{"formula": "LiIrB", "sg": "Fddd", "xc": "DFT (r2SCAN)", "magnetic moment per atom [μB/atom]": 0.00}
{"formula": "BiIrSe", "sg": "Pca21", "xc": "r²SCAN+rVV10", "magnetic moment per atom [μB/atom]": 0.00}
{"formula": "Cs2NaLuF6", "sg": "Fm-3m", "xc": "DFT (r2SCAN)", "magnetic moment per atom [μB/atom]": 0.00}
{"formula": "UOI", "sg": "P4/nmm", "xc": "r²SCAN+D4", "magnetic moment per atom [μB/atom]": 0.00}
{"formula": "Ti3O4", "sg": "Fd-3m", "xc": "DFT (r2SCAN)", "magnetic moment per atom [μB/atom]": 0.00}
{"formula": "KPt6PbB2", "sg": "P6/mmm", "xc": "DFT (r2SCAN)", "magnetic moment per atom [μB/atom]": 0.00}
{"formula": "Mn2Cr2Te5", "sg": "R-3m", "xc": "r²SCAN+rVV10", "remark": "the magnetic order is undecided", "magnetic moment per atom [μB/atom]": 0.00}
{"formula": "Al3Ir4Fe", "sg": "I4_1/amd", "xc": "DFT (r2SCAN)", "magnetic moment per atom [μB/atom]": 0.58}
{"formula": "BeOsRu2", "sg": "P4/mmm", "xc": "DFT (r2SCAN)", "magnetic moment per atom [μB/atom]": 0.00}
{"formula": "Sr(IO3)2", "sg": "P-3", "xc": "HSE06+D3", "magnetic moment per atom [μB/atom]": 0.00}
{"formula": "Ca3Sb4O12F2", "sg": "R-3m", "xc": "DFT (r2SCAN)", "magnetic moment per atom [μB/atom]": 0.00}
{"formula": "Mn5SiB2", "sg": "I4/mcm", "experiment": "saturation moment per atom = 0.7662 μB (polycrystal, 5 K, SQUID magnetometry)", "xc": "DFT (PBE)", "magnetic moment per atom [μB/atom]": 0.95}
{"formula": "PtIrThSi2", "sg": "P4/nmm", "xc": "DFT (r2SCAN)", "magnetic moment per atom [μB/atom]": 0.00}
{"formula": "NaLi3S2O8", "sg": "P-3", "xc": "DFT (r2SCAN)", "magnetic moment per atom [μB/atom]": 0.00}
{"formula": "iron monoxide", "sg": "C2/c", "xc": "DFT (r2SCAN)", "magnetic moment per atom [μB/atom]": 0.00}
{"formula": "CaLi2Ge", "sg": "Pnnm", "xc": "hybrid DFT (HSE06)", "magnetic moment per atom [μB/atom]": 0.00}
{"formula": "ScNaSe2", "sg": "R-3m", "xc": "r²SCAN+rVV10", "magnetic moment per atom [μB/atom]": 0.00}
{"formula": "magnesium boronitride", "sg": "P-6m2", "xc": "DFT (r2SCAN)", "magnetic moment per atom [μB/atom]": 0.00}
{"formula": "CuZnTaSe4", "sg": "I222", "xc": "vdW-DF-cx", "magnetic moment per atom [μB/atom]": 0.00}
{"formula": "Ca2MgSi2O7", "sg": "P-1", "xc": "DFT (r2SCAN)", "magnetic moment per atom [μB/atom]": 0.00}
{"formula": "Fe3LiC", "sg": "Pm-3m", "xc": "DFT (PBE)", "magnetic moment per atom [μB/atom]": 1.00}
{"formula": "Ga3KRb", "sg": "I4/mmm", "xc": "DFT (r2SCAN)", "magnetic moment per atom [μB/atom]": 0.00}
{"formula": "TiYGe", "sg": "P4/nmm", "xc": "DFT (PBEsol)", "magnetic moment per atom [μB/atom]": 0.00}
{"formula": "C15 Os2Pr", "experiment": "Os2Pr (P63/mmc): saturation moment per atom = 0.333 μB (0 K)", "xc": "DFT (r2SCAN)", "remark": "4f moments left out", "magnetic moment per atom [μB/atom]": 0.00}
{"formula": "TiZrB4", "sg": "P6/mmm", "xc": "DFT (PBE)", "magnetic moment per atom [μB/atom]": 0.00}
{"formula": "CrAl3O6", "sg": "R3", "xc": "DFT (PBE)", "magnetic moment per atom [μB/atom]": 0.00}
{"formula": "GaCd3Sb3", "sg": "P-1", "xc": "r²SCAN+rVV10", "magnetic moment per atom [μB/atom]": 0.00}
{"formula": "ErGa2", "sg": "P6/mmm", "xc": "DFT (r2SCAN)", "remark": "4f moments left out", "magnetic moment per atom [μB/atom]": 0.00}
{"formula": "Al2Pd4CsTe2", "sg": "I4/mmm", "xc": "r²SCAN+rVV10", "magnetic moment per atom [μB/atom]": 0.00}
{"formula": "Tc2Ti2Zr", "sg": "I4/mmm", "xc": "DFT (LDA)", "magnetic moment per atom [μB/atom]": 0.00}
{"formula": "Al3Ag2PdGd3", "sg": "P-62m", "xc": "DFT (r2SCAN)", "magnetic moment per atom [μB/atom]": 2.61}
{"formula": "Ag3SbTe3", "sg": "Cc", "xc": "r²SCAN+rVV10", "magnetic moment per atom [μB/atom]": 0.00}